Calculated properties

Ti₅Sr₅O₁₃ (P1̄, triclinic) was studied in r2SCAN+U, where its distance to the next valence band of its spin equals 0.41 eV.
Measurements on SO3 (P21/c) find a volume of 13.78 Å³/atom (diffraction). Within HSE06+D3(BJ), sulfur trioxide (P2₁/c, monoclinic) is found to have a volume of 13.3 Å³/atom.
InGaUBr6 (P-31c) was studied in r2SCAN+U, where its energy above hull equals 105 meV/atom and its density equals 4.34 g/cm³.
Ir₅Co₄ (I4/mmm, tetragonal) was studied in r2SCAN meta-GGA, where its field gradient Vzz (Co) equals -2.66 ×10²¹ V/m², its field gradient's asymmetry (Co) equals 0.54, its quadrupole coupling size (Co) equals 27.0 MHz and its highest NQR line (Co) equals 5.62 MHz.
As measured, Be3N2 (Ia-3) has a band gap of 3.8 eV (film, ellipsometry). β-beryllium nitride (under biaxial strain of +1.2% in the (0001) plane) was studied in HSE06 hybrid DFT, where its calculated band gap equals 4.71 eV.
a Zn₄CuIr₃(100) slab (I4/mmm, tetragonal) (d_slab = 4.2 Å) was studied in DFT (PBEsol), where its surface energy equals 1.83 J/m2.
SnPd₁₂Mg₃ (P4/mmm, tetragonal) was studied in r2SCAN meta-GGA, where its states at the Fermi level per eV per atom of its element (Pd 4d) equals 0.85, its states at the Fermi level per eV per atom of its element (Sn 5s) equals 0.12 and its states at the Fermi level per eV per atom of its element (Sn 5p) equals 0.21.
Pd₂HfY (P4/mmm, tetragonal) was studied in r2SCAN meta-GGA, where its bulk modulus equals 118 GPa.
Cu2CdGeS4 (I-42m) was studied in PET-OMat-S+D3(BJ) (machine-learned potential), where its lowest optical phonon at the zone centre (negative if imaginary) equals 51.30 cm⁻¹.
Within r2SCAN+rVV10 with HSE06 band edges, I4/mmm OsAl2(001) on F-43m AlSb(100) is found to have a valence offset (film less substrate) of -0.19 eV and a conduction offset (film less substrate) of -0.71 eV.
RhMg₂ (I4/mmm, tetragonal) was studied in r2SCAN meta-GGA, where its mean on site force constant (Mg) equals 93 N/m and its mean on site force constant (Rh) equals 127 N/m.
Within r2SCAN with spin–orbit coupling, CrLiKCl₆ (C2, monoclinic) is found to have a magnetic anisotropy constant of 0.011 MJ/m³ and a spin magnetisation of 0.10 T.
Within OFR2, Heusler Ru₂MnSb is found to have a formation energy of -0.12 eV/atom.
Li at the Ni position (Li(Ni)) (site 2 of 2) in Ni₄CoFe₅ (P4/mmm, tetragonal) (dopant: Li, 25%) was studied in PBEsol+DMFT, where its largest lasting moment of a d shell in the paramagnet equals 2.121 μB and its largest instantaneous moment of a d shell equals 2.511 μB.
CeNa₅Se₄ (Immm, orthorhombic) was studied in r2SCAN+rVV10, where its electron density of states mass equals 19 m_e, its effective density of conduction states at 300 K equals 2.1e+21 per cm³, its distance to the next conduction band of its spin equals 0.00 eV, its hole density of states mass equals 17 m_e, its effective density of valence states at 300 K equals 1.8e+21 per cm³ and its distance to the next valence band of its spin equals 1.23 eV.
Within HSE06 hybrid DFT, SnNaKF₆ (Pna2₁, orthorhombic) is found to have an electronic permittivity of 1.86, a refractive index of 1.36, a birefringence of 0.007, a reflectance below the gap of 0.024 and an electronic polarisability of 7.61 Å³ per formula unit.
Within r2SCAN and PBEsol+U, FeCu₄Ge₂S₇ (C2, monoclinic) is found to have an elastic constant (C44) of 51.5 GPa, an elastic constant (C55) of 31.4 GPa, an elastic constant (C66) of 50.6 GPa, an elastic constant (C15) of -13.3 GPa, an elastic constant (C25) of -2.4 GPa and an elastic constant (C35) of 11.4 GPa.
Within r2SCAN meta-GGA, Ga₂Ca₄N (I4₁/amd, tetragonal) is found to have a volume of 23.0 Å³/atom.
iron distannide (Fm3̄m, cubic) was studied in r2SCAN meta-GGA, where its unscreened plasma energy of free electrons equals 3.48 eV, its lowest plasmon equals 14.41 eV, its sunlight absorbed by an opaque piece equals 38 %, its daylight through a 10 nm film equals 15 % and its mean interband ε2 from 800 to 2500 nm equals 46.
Within r2SCAN meta-GGA, Co4Ga3Pb (R-3m) is found to have a bulk modulus of 138 GPa.
Within r2SCAN meta-GGA, a N interstitial (Nᵢ) in Pd₁₆B₃ (C2/c, monoclinic) is found to have a binding energy of one added N atom of -1.96 eV, a volume that one added N atom takes up of 11.5 Å³ and a change of the cell's net moment with one N atom added of 0.00 μB.
A disordered solid solution of Cu₂ZnSiSe₃S (Pmn2₁, orthorhombic) was studied in HSE06 hybrid DFT, where its calculated band gap equals 1.90 eV.
Within MACE-MPA-0 (machine-learned potential), BaRuCoAs2 (I-4m2) is found to have an elastic constant C44 of 36.69 GPa, a Poisson's ratio (Hill average) of 0.294, a longitudinal speed of sound in a polycrystal of 4.285 km/s, a transverse speed of sound in a polycrystal of 2.314 km/s and an elastic Debye temperature of 277.7 K.
Gd₅Sb₃ (P6₃/mcm, hexagonal) was studied in r2SCAN+rVV10, where its net magnetic moment equals 4.82 μB/atom.